| compound | space group | system | experimental value | theory | remark | result |
|---|---|---|---|---|---|---|
| KMo₂S₄ | P2, #3 | - | - | HSE06 | - | calculated bandgap 0.69 eV |
| RhSb₃S₈ | R3̄m, #166 | for T = 300 K | - | r²SCAN+rVV10 | - | wavenumber below which modes carry 50% of the heat in a polycrystal with 100 nm grains 60 cm-1; wavenumber below which modes carry 90% of the heat in a polycrystal with 100 nm grains 137 cm-1 |
| AgS₂ | Cc, #9 | - | - | r2SCAN | - | bulk modulus K 33 GPa |
| Ba₄Nb₂O₉ | P6₃/m, #176 | O 1s core level, reference: IrO2, in space group 136 | - | r2SCAN | - | BE relative to the VBM 527.61 eV; chemical shift of the core level -2.39 eV; core-level shift excluding final-state screening -3.76 eV; BE shift due to core-hole screening 1.37 eV |
| InAlP2 | P-4m2 | - | Al0.5In0.5P (alloy, F-43m): smallest direct gap 2.69 eV (film, 5 K) | GW (G₀W₀@HSE06) | - | calculated lowest direct bandgap 2.404 eV |
| α-aluminium fluoride | R3̄c, #167 | O substitutional on F (OF), defect formation energy minimized over growth conditions | - | r²SCAN with HSE06 band edges | - | formation energy at the VBM for charge state +1 -0.04 eV; formation energy at the VBM for charge state 0 1.85 eV; formation energy at the VBM for charge state -1 7.08 eV |
| Zr₆Sn₁₆RuTaO₄₈ | P3̄1m, #162 | - | - | r2SCAN | - | theoretical density 6.62 g cm⁻³; cohesive energy Ec 5.52 eV/atom |
| Ta2Fe3Ge | P63/mmc | (0001) surface | - | r2SCAN | - | electron work function 4.20 eV |
| Zr₄PtGa(101) | P4/mcc, #124 | 4.2 Å thick film | - | r2SCAN | - | mean nearest-neighbour distance 2.721 angstrom; slab thickness between the outermost nuclei 2.695 angstrom; minimum atomic pair distance r_min 2.586 angstrom |
| Ra3TiS5 | I4/mcm | at 300 K | - | r²SCAN+rVV10 | - | lattice thermal conductivity along the a axis 0.92 W m⁻¹ K⁻¹; LTC along the b-axis 0.92 W m⁻¹ K⁻¹; κL,c 0.88 W m⁻¹ K⁻¹ |
| Ag6GeO4(SO4) | I41/amd | - | - | r2SCAN | - | dω_max/dP 5.0 cm-1/GPa; mode Grüneisen parameter γ(ω_max) 0.37; minimum Grüneisen coefficient of vibrational modes with wavenumbers of at least 50 cm-1 0.1; K 80 GPa |
| Ba₂ZnN₂ | I4/mmm, #139 | Al substitutional on Zn (AlZn) | - | HSE06 | - | (+1/0) thermodynamic transition level above the valence band edge 0.99 eV; (+1/0) thermodynamic transition level below the conduction band edge 0.28 eV |
| CaRhSi₂ | Pnma, #62 | - | - | r2SCAN | - | E_f -0.77 eV/atom |
| Pt₃In₂Si | Cmcm, #63 | - | - | r2SCAN | - | real part of the dielectric function at 633 nm -3.7; optical dielectric constant (imaginary part, 633 nm) 15 |
| c-silicon | - | Te substitutional (TeSi) | Si (Fd-3m): defect level above the valence band 0.73 eV (for Te, double donor, Te+/Te2+ (A-center), optical threshold, approximate, photo-ESR), defect level below the conduction band 198.8 meV, or 0.1988 eV (for Te, double donor, neutral centre (0/+), isolated, ground state 1s(A1)), defect level below the conduction band 202 meV, or 0.202 eV (for Te, donor, thermal ionisation energy) | HSE06 | - | (+2/+1) thermodynamic transition level above the valence band edge 0.74 eV; (+2/+1) thermodynamic transition level below the conduction band edge 0.41 eV; (+1/0) thermodynamic transition level above the valence band edge 1.01 eV; (+1/0) thermodynamic transition level below the conduction band edge 0.13 eV |
| Y₈AsP₃Te₄ | R3̄m, #166 | - | - | r²SCAN+rVV10 | - | Fermi-level DOS projected onto Y 4d orbitals (per eV per Y atom) 0.65; Fermi-level DOS projected onto As 4s orbitals (per eV per As atom) 0.004; Fermi-level DOS projected onto As 4p orbitals (per eV per As atom) 0.077; Fermi-level DOS projected onto P 3p orbitals (per eV per P atom) 0.065; Fermi-level DOS projected onto Te 5s orbitals (per eV per Te atom) 0.005; Fermi-level DOS projected onto Te 5p orbitals (per eV per Te atom) 0.091 |
| Cs₂Ba₃Cu₂Sb₂S₁₀ | C2/m, #12 | - | - | r²SCAN+rVV10 | - | elastic stiffness C44 21.0 GPa; elastic stiffness C55 18.6 GPa; elastic stiffness C66 17.1 GPa; elastic stiffness C15 -3.4 GPa; elastic stiffness C25 -1.4 GPa; elastic stiffness C35 -6.3 GPa |
| Pr2BiO2 | I4/mmm | - | - | r2SCAN | - | reflectance dip wavelength 550 nm; reflectivity at the dip 9 % |
| VMoSe₄ | P6̄m2, #187 | - | - | r²SCAN+rVV10 | - | ab-plane hole mass 1.1 m_0; effective mass of holes in the c direction 1.9 m_0 |
| KAlSiS4 | I-4 | - | - | r²SCAN+rVV10 | - | mean on-site interatomic force constant (IFC) for K 48 N/m; mean on-site interatomic force constant (IFC) for Al 208 N/m; mean on-site interatomic force constant (IFC) for Si 293 N/m; mean on-site interatomic force constant (IFC) for S 158 N/m |
| Ag₂MnSnS₄ | Pmn2₁, #31 | - | - | r2SCAN | without LO-TO splitting | highest phonon wavenumber at q = 0 (without LO–TO splitting) 343 cm-1 |
| Cu4SnP10 | R3m | As on P's site, site 9b at 0.17 0.83 0.33, in the growth that favours it most | - | r²SCAN with HSE06 band edges | - | formation energy at the VBM for charge state 0 0.05 eV |
| PtS2 | R-3m | holes | - | HSE06 + spin-orbit coupling | - | maximum PF/τ at room temperature 24 ×10¹⁰ W/(m K² s); maximum PF/τ at 600 K 50 ×10¹⁰ W/(m K² s); maximum PF/τ at 900 K 72 ×10¹⁰ W/(m K² s) |
| NbCo₂Rh | P4/mmm, #123 | - | - | r2SCAN | - | reflectance at 450 nm 66 %; reflectance at 550 nm 65 %; reflectance at 633 nm 66 %; reflectance at 650 nm 66 % |